CuRhO2 (P6_3/mmc) by r2SCAN meta-GGA → average volume per atom 11.7 Å³/atom [measured: CuRhO2 (R-3m): volume 11.71 Å³/atom (diffraction)]
ordered Ba0.5Sr0.5SO3 (C2/c) by r2SCAN meta-GGA → average volume per atom 15.9 Å³/atom
Ba2Zn3Ge5 (Ibam) by r2SCAN meta-GGA → average volume per atom 22.2 Å³/atom
C13H16ClN5O3PtS (P-1) by r2SCAN+rVV10 → average volume per atom 10.2 Å³/atom
Y2Ir4InSi3 (P-4m2) by r2SCAN meta-GGA → average volume per atom 17.5 Å³/atom
Mg2GaGe (Amm2) by r2SCAN meta-GGA → average volume per atom 19.7 Å³/atom
Y2AgIn2 (P2_1/m) by r2SCAN meta-GGA → average volume per atom 25.5 Å³/atom
CaAl2TeO6 (C2/c) by r2SCAN meta-GGA → average volume per atom 13.2 Å³/atom